Calculations on Pd2Se3Sn [P-3m1, #164] with r²SCAN yield a reflectance (450 nm) of 54 %, a reflectance (550 nm) of 59 %, a reflectance (633 nm) of 58 % and a reflectance (650 nm) of 57 %.

Calculations on interstitial H in Ca2HfZrO6 [P21/c] with r2SCAN with HSE06 band edges (remark: further charges may be stable) yield a transition level above valence band (+1/-1) of 4.31 eV and a transition level below conduction band (+1/-1) of 1.55 eV.

With HSE06, we obtain for perovskite KNiF3 [Pm-3m] a calculated least direct gap of 6.20 eV. As measured, it has a band gap of 6.2 eV (cubic perovskite, approximate value).

Calculations on I4KRb2Tl [P2/m, #10] (-1.2% uniaxial strain along [100]) with PBEsol yield a lowest optical phonon at the zone centre (negative if imaginary) of 21.41 cm⁻¹, a mean electronic relative permittivity of 3.474 and a long-wavelength refractive index (mean over directions) of 1.864.

Calculations on auric chloride [P2_1/c, #14] (at 2 GPa) with HSE06+D3 yield a volume of 24.5 Å³ per atom. In experiments on AuCl3 (P21/c) at ambient pressure, the volume is 26.81 Å³/atom (diffraction).

Calculations on Ca2F8Np [I4/mmm, #139] with r²SCAN yield an electron density of states mass of 16 m_e, an effective density of conduction states at 300 K of 1.7e+21 per cm³, a distance to the next conduction band of its spin of 0.04 eV, a distance to the conduction bottom of the other spin of 1.03 eV, a hole density of states mass of 33 m_e and an effective density of valence states at 300 K of 4.7e+21 per cm³.

Calculations on V2Co3Ru [Cmmm] with r²SCAN yield a states at the Fermi level per eV per atom of its element (V 3d) of 0.98, a states at the Fermi level per eV per atom of its element (Co 3d) of 0.49 and a states at the Fermi level per eV per atom of its element (Ru 4d) of 0.67.

Calculations on Mn6STe5 [R3, #146] (+1.6% uniaxial strain along [11-20], other dimensions held) with r2SCAN+rVV10 yield a calculated smallest direct gap of 1.157 eV.